{"formula": "Ga₂B₃As₃Sb₂", "sg": "Imm2, #44", "case": "on the lattice of Al2B3As3Sb2", "xc": "SG4", "density of states within about 0.2 eV of the Fermi energy [states/eV per atom]": 0.110}
{"formula": "Mg5La2Sc", "sg": "I4/mmm", "case": "(100) surface, 10.0 Å film", "xc": "r2SCAN", "remark": "doubtful: the cells may differ in a second way, such as a distortion that only some of them made, so their differences needn't come from the stated change", "density of states within about 0.2 eV of the Fermi energy [states/eV per atom]": 0.801}
{"formula": "Zr₅Si", "sg": "R32, #155", "xc": "r²SCAN+D3(BJ)-ATM", "density of states within about 0.2 eV of the Fermi energy [states/eV per atom]": 0.833}
{"formula": "CaPt₂AlSi (100)", "sg": "P4/nmm, #129", "case": "16.5 Å film", "xc": "r²SCAN+SOC", "density of states within about 0.2 eV of the Fermi energy [states/eV per atom]": 0.475}
{"formula": "RhGa2", "sg": "P4/mmm", "case": "on the lattice of CoGa2", "xc": "optB88-vdW", "density of states within about 0.2 eV of the Fermi energy [states/eV per atom]": 0.418, "average electron speed at the Fermi level [10⁵ m/s]": 7.499}
{"formula": "Au₄ZnGe₂", "sg": "P4/mmm, #123", "case": "on the lattice of Rh4ZnGe2", "xc": "optB88-vdW", "density of states within about 0.2 eV of the Fermi energy [states/eV per atom]": 0.272}
{"formula": "fct CoPt", "case": "+2% uniaxial strain along [001], other dimensions held", "xc": "revTPSS", "density of states within about 0.2 eV of the Fermi energy [states/eV per atom]": 0.910, "average electron speed at the Fermi level [10⁵ m/s]": 4.291, "spin polarization near the Fermi level [%]": -58.40, "maximum atom-resolved spin moment [μB]": 1.946, "strain energy per atom [meV atom⁻¹]": 5.183, "σ (uniaxial, tension positive) [GPa]": 6.441, "observed": "CoPt (P4/mmm): ordered moment = 1.7 μB (for Co, on a powder)"}
{"formula": "Li₂WF₆", "sg": "P312, #149", "xc": "LDA", "density of states within about 0.2 eV of the Fermi energy [states/eV per atom]": 1.439}
{"formula": "CoFe5", "sg": "Amm2", "case": "+2.4% uniaxial strain along [100], other dimensions held", "xc": "r2SCAN", "density of states within about 0.2 eV of the Fermi energy [states/eV per atom]": 0.939, "spin polarization near the Fermi level [%]": -74.04, "maximum atom-resolved spin moment [μB]": 2.629}
{"formula": "vanadium diantimonide (VSb₂)", "sg": "I4/mcm, #140", "case": "on the lattice of FeSb2", "xc": "HSEsol", "density of states within about 0.2 eV of the Fermi energy [states/eV per atom]": 0.471}
{"formula": "Ti₃Ru₂Ga₃", "sg": "P6̄2m, #189", "xc": "optB88-vdW", "density of states within about 0.2 eV of the Fermi energy [states/eV per atom]": 0.698}
{"formula": "Sc₅Co₄Ni", "sg": "P4/mmm, #123", "case": "+2.4% uniaxial strain along [100], other dimensions held", "xc": "r2SCAN", "density of states within about 0.2 eV of the Fermi energy [states/eV per atom]": 0.395, "spin polarization near the Fermi level [%]": 25.16, "maximum atom-resolved spin moment [μB]": 1.178, "strain energy per atom [meV atom⁻¹]": 5.359, "σ (uniaxial, tension positive) [GPa]": 4.538}
{"formula": "TiAgCuAl", "sg": "F-43m", "case": "on the lattice of ScAgCuAl", "xc": "MS1", "density of states within about 0.2 eV of the Fermi energy [states/eV per atom]": 0.483, "average electron speed at the Fermi level [10⁵ m/s]": 4.512}
{"formula": "Mn5FeCo4", "sg": "P4/mmm", "xc": "optPBE-vdW", "density of states within about 0.2 eV of the Fermi energy [states/eV per atom]": 0.924, "spin polarization near the Fermi level [%]": 80.17, "maximum atom-resolved spin moment [μB]": 2.816}
{"formula": "fluorite-type PtSn₂", "case": "+2.4% biaxial strain in the (110) plane", "xc": "optB88-vdW", "density of states within about 0.2 eV of the Fermi energy [states/eV per atom]": 0.421, "average electron speed at the Fermi level [10⁵ m/s]": 8.280, "strain energy per atom [meV atom⁻¹]": 8.402, "half-trace of the in-plane stress tensor (compression negative) [GPa]": 2.109}
{"formula": "NbRu₂Ge", "sg": "Fm3̄m, #225", "xc": "r²SCAN+SOC", "density of states within about 0.2 eV of the Fermi energy [states/eV per atom]": 1.437, "average electron speed at the Fermi level [10⁵ m/s]": 1.774}
{"formula": "manganese aluminum (MnAl)", "sg": "P4/mmm, #123", "case": "+1.5% uniaxial strain along [110]", "xc": "WC", "density of states within about 0.2 eV of the Fermi energy [states/eV per atom]": 0.544, "average electron speed at the Fermi level [10⁵ m/s]": 4.595, "spin polarization near the Fermi level [%]": -40.57, "maximum atom-resolved spin moment [μB]": 2.185, "observed": "unstrained MnAl (τ, P4/mmm): ordered moment = 1.94 μB (for Mn)"}
{"formula": "Ga₃BP₂Sb₂", "sg": "Cm, #8", "case": "+4.5% shear strain between [100] and [010]", "xc": "r2SCAN", "density of states within about 0.2 eV of the Fermi energy [states/eV per atom]": 0.039, "strain energy per atom [meV atom⁻¹]": 7.457, "shear stress [GPa]": 2.384}
{"formula": "HfTaSe₂Te₂", "sg": "P2/m, #10", "xc": "HSE06+D3(BJ)", "density of states within about 0.2 eV of the Fermi energy [states/eV per atom]": 0.339}
{"formula": "Ti₂GaN MAX phase", "case": "+1.5% uniaxial strain along [0001]", "xc": "TASK", "density of states within about 0.2 eV of the Fermi energy [states/eV per atom]": 0.373}
{"formula": "Ti₃AgS₆ (112̄0)", "sg": "R3̄, #148", "case": "11.7 Å film", "xc": "r2SCAN", "density of states within about 0.2 eV of the Fermi energy [states/eV per atom]": 0.400}
{"formula": "Rb₂IrCl₂Br₄", "sg": "I4/mmm, #139", "xc": "r2SCAN", "density of states within about 0.2 eV of the Fermi energy [states/eV per atom]": 0.646, "spin polarization near the Fermi level [%]": -92.08, "maximum atom-resolved spin moment [μB]": 0.608}
{"formula": "PtNi₃Al₄", "sg": "Cmmm, #65", "xc": "PBEsol", "density of states within about 0.2 eV of the Fermi energy [states/eV per atom]": 0.381, "GH [GPa]": 70.29, "Hill Young's modulus EH [GPa]": 186.7, "Poisson's ratio (Voigt–Reuss–Hill average)": 0.328, "longitudinal sound velocity vl (polycrystalline) [km s⁻¹]": 5.844, "transverse acoustic velocity vT in polycrystalline form [km s⁻¹]": 2.959}
{"formula": "Sc₂Au₃Ag", "case": "(110)-cut slab, about 12 Å thick, with Zn for the outermost Ag", "xc": "SG4", "density of states within about 0.2 eV of the Fermi energy [states/eV per atom]": 0.493}
{"formula": "ScRhPtPd", "sg": "Pmmm, #47", "xc": "WC", "density of states within about 0.2 eV of the Fermi energy [states/eV per atom]": 1.022, "average electron speed at the Fermi level [10⁵ m/s]": 3.561}
{"formula": "WNi₄Al", "sg": "F4̄3m, #216", "xc": "vdW-DF-cx", "density of states within about 0.2 eV of the Fermi energy [states/eV per atom]": 1.107, "spin polarization near the Fermi level [%]": -1.31}
{"formula": "Rb", "case": "(001) film, about 11 Å thick, with In for the outermost Rb", "xc": "r2SCAN", "remark": "doubtful", "density of states within about 0.2 eV of the Fermi energy [states/eV per atom]": 0.976}
{"formula": "WPt₂Ni", "sg": "I4̄m2, #119", "case": "on the lattice of TaPt2Ni", "xc": "PBEsol", "density of states within about 0.2 eV of the Fermi energy [states/eV per atom]": 0.693, "average electron speed at the Fermi level [10⁵ m/s]": 3.788, "maximum atom-resolved spin moment [μB]": 0.000, "polarization-averaged intraband plasma energy [eV]": 4.598, "bare in-plane plasma frequency ωp,ab [eV]": 5.203, "Drude plasma energy ħω_p along the c axis [eV]": 3.050}
{"formula": "CmO₂", "sg": "Fm3̄m, #225", "case": "-1.5% biaxial strain in the (111) plane", "xc": "PBEsol", "remark": "doubtful", "density of states within about 0.2 eV of the Fermi energy [states/eV per atom]": 0.678, "average electron speed at the Fermi level [10⁵ m/s]": 1.912, "spin polarization near the Fermi level [%]": 100}
{"formula": "Ta₂Ga", "sg": "P6₃/mmc, #194", "xc": "HSEsol+SOC", "density of states within about 0.2 eV of the Fermi energy [states/eV per atom]": 0.526}
{"formula": "HfSn₂Se₆", "sg": "R3̄, #148", "case": "+2.4% uniaxial strain along [11-20]", "xc": "vdW-DF-cx", "density of states within about 0.2 eV of the Fermi energy [states/eV per atom]": 0.143}
{"formula": "CoMn3Ni4", "sg": "P4/mmm", "case": "+0.8% uniaxial strain along [110]", "xc": "LDA", "remark": "not the ground state", "density of states within about 0.2 eV of the Fermi energy [states/eV per atom]": 1.535, "spin polarization near the Fermi level [%]": -0.07, "maximum atom-resolved spin moment [μB]": 1.638}